[r2SCAN] orthorhombic YbF3: n(Yb 5d) per atom summed over filled states = 0.9, centroid of the occupied Yb 5d PDOS (E_VBM = 0) = -3.80 eV, n(Yb 4f) per atom summed over filled states = 13, centroid of the occupied Yb 4f PDOS (E_VBM = 0) = -1.12 eV, n(F 2p) per atom summed over filled states = 5.6, centroid of the occupied F 2p PDOS (E_VBM = 0) = -2.90 eV
[r2SCAN] B4 Rh1 Sc1 [Cmmm]: bulk modulus B0 = 235 GPa
[EAM (force field)] Al3 Cu2 Mo3 [P3m1]: wavenumber of the lowest-lying optical phonon at the Brillouin zone centre (negative if imaginary) = 61.31 cm^-1
[r²SCAN+rVV10] C13H10Br2FNO [P-1]: B/G = 3.31, longitudinal sound velocity = 3.00 km/s, transverse sound velocity = 1.39 km/s, vm = 1.57 km/s, Debye temperature TD = 206 K, lower limit of lattice thermal conductivity = 0.62 W/(m·K)
[BLYP] Al1 N1 Y3 [Pm-3m]: density of states N(E) averaged over approximately EF ± 0.2 eV = 0.424 states/eV per atom
[r²SCAN+rVV10] YAlSe3 [Cmc21]: electric field gradient Vzz at Y = 2.80 ×10²¹ V/m², η of the EFG at Y = 0.65, electric field gradient Vzz at Al = 1.15 ×10²¹ V/m², η of the EFG at Al = 0.52, Al quadrupolar coupling magnitude = 4.09 MHz, highest-frequency Al NQR line = 1.17 MHz
[HSE06 with spin–orbit coupling] In5 Sb3 Sn1 Te1 [P1]: intrinsic Seebeck coefficient at 300 K = -176 μV/K, intrinsic Seebeck coefficient at 600 K = -104 μV/K, intrinsic Seebeck coefficient at 900 K = -84 μV/K
[r²SCAN (on a learned potential's structures, which DFT didn't relax again where its forces were small, with any size correction from that potential's own relaxations)] phenacite-type Ge3N4: Em (Cu_i, lowest-barrier path) = 0.26 eV
[HSE06 with spin–orbit coupling] Cu1 Sb1 Se3 Sn1 [P21/m], mobile electrons: largest ratio of power factor to scattering time at 300 K = 23 ×10¹⁰ W/(m K² s), largest ratio of power factor to scattering time at 600 K = 55 ×10¹⁰ W/(m K² s), largest ratio of power factor to scattering time at 900 K = 83 ×10¹⁰ W/(m K² s)
[r²SCAN+U] Mg1 Ni2 O4 [Pmmn]: Ni–O nearest-neighbor distance = 1.82 angstrom, Mg–O nearest-neighbor distance = 2.06 angstrom
[rev-vdW-DF2] Hg2SO4 [P2/c], -2.4% uniaxial strain along [010]: strain energy = 0.879 meV/atom, uniaxial tensile stress (negative in compression) = -0.567 GPa
[r²SCAN+rVV10] Cu1 O2 Rb5 Te1 [P4/mmm]: rms displacement of Te along c at 298 K = 0.152 angstrom, √⟨u_⊥c²⟩ of Te at 298 K = 0.145 angstrom
[r²SCAN+U] Dy5Mo2O12 [C2]: maximum sphere-projected spin moment ms without 4f moments = 0.72 μ_B
[HSE06] La1 O4 Ta1 [C2/c]: computed smallest direct gap = 5.81 eV
[r2SCAN] Au1 V7 [I4/mmm]: B = 173 GPa
[r2SCAN] La1 Nb1 O4 [I41/a], (001) biaxial strain, ε = -0.8%: computed direct band gap = 4.797 eV; vs experiment: unstrained La1 Nb1 O4 (monoclinic fergusonite, C2/c): band gap = 4.35 eV (powder, UV-vis diffuse reflectance)
[r2SCAN] ThCr2Si2-type CeNi2As2: largest on-site spin moment (sphere-integrated) = 0.86 μ_B
[r2SCAN] PdAuGa3 [Immm]: ΔHf = -0.3 eV/atom
[r2SCAN] Al3 Ba2 Si2 [C2/m]: C11 = 82.7 GPa, C12 = 26.2 GPa, C13 = 22.3 GPa, C22 = 106 GPa, C23 = 17.3 GPa, C33 = 112 GPa
[r²SCAN+rVV10] YCuTe2 [Pnma]: hull distance = 38 meV/atom, E_coh = 4.41 eV/atom, density = 6.07 g/cm³, DFT+SOC formation energy = -1.030 eV/atom
[r2SCAN] S1 Se3 Zn4 [P-43m]: electric field gradient Vzz at S = 0.00 ×10²¹ V/m²
[r2SCAN] B2 La1 Rh2 [Fddd]: net magnetic moment μ = 0.0 μB per atom
[HSE06] Pb3SnS4 [P4/mmm]: computed band-gap energy = 0.3 eV
[r²SCAN+rVV10] C36H34O2 [P-1]: electron effective mass at 13° from the b axis = 1.3 m_0, conduction-band effective mass along a = 8.1 m_0
[GFN1-xTB (tight binding)] As1 In6 N1 P4 [R3]: cell volume per atom = 25 Å^3/atom
[r²SCAN+rVV10] Bi1 O6 Re2 [C2/c]: computed band-gap energy = 0.0 eV
[r2SCAN] Cu1 Ni6 Zr2(011) surface [C2/m], non-spin-polarized: surface energy γ = 2.4 J m⁻²
[HSE06] Fe1 Pd5 Te1 [P4/mmm]: computed band-gap energy = 0.0 eV
[HSE06] BeGeN2 [I-42d], Be vacancy: (-/0) defect level above the top of the valence band = 1.14 eV, (-/0) defect level below the bottom of the conduction band = 3.32 eV, (2-/-) defect level above the top of the valence band = 1.82 eV, (2-/-) defect level below the bottom of the conduction band = 2.64 eV
[r2SCAN] Ba1 Cu1 Ga1 P2 [Cccm]: cell volume per atom = 21 Å^3/atom
[r²SCAN+rVV10] MnGa(001) [P4/mmm] on a CaF2(111) [Fm-3m] substrate: minimum atom–atom distance between film and substrate = 2.18 angstrom
[HSE06] Al1 Si1 Ta1, (0001)-oriented film, around 11 angstroms thick, outermost aluminum swapped out for germanium: vacuum work function = 4.2 eV